DFT results

Crystal	Space group	Theory	Remark	Result	lab value
body-centered cubic molybdenum	-	r²SCAN	metallic, and in good metals electrons carry most of the heat	electronic thermal conductivity κ_e at 300 K estimated using the Wiedemann-Franz law 130 W m⁻¹ K⁻¹; K/G 2.16; longitudinal sound velocity 6.60 km/s; speed of sound (transverse waves) 3.53 km/s; v_m 3.94 km/s; Θ_D 469 K; κ_min 1.2 W m⁻¹ K⁻¹	longitudinal speed of sound = 6.451 km/s (298 K, quasi-isotropic), transverse speed of sound = 3.35 km/s (polycrystal, 295 K), Debye temperature = 380 K (bcc, mean value)
La₈As₄PS₃	R-3m, no. 166	r²SCAN+rVV10	metallic, and in good metals electrons carry most of the heat	electronic part of the thermal conductivity (WF law, r2SCAN, 300 K) 34 W m⁻¹ K⁻¹; K/G 1.70; longitudinal sound velocity 4.90 km/s; speed of sound (transverse waves) 2.81 km/s; v_m 3.12 km/s; Θ_D 308 K; κ_min 0.64 W m⁻¹ K⁻¹	-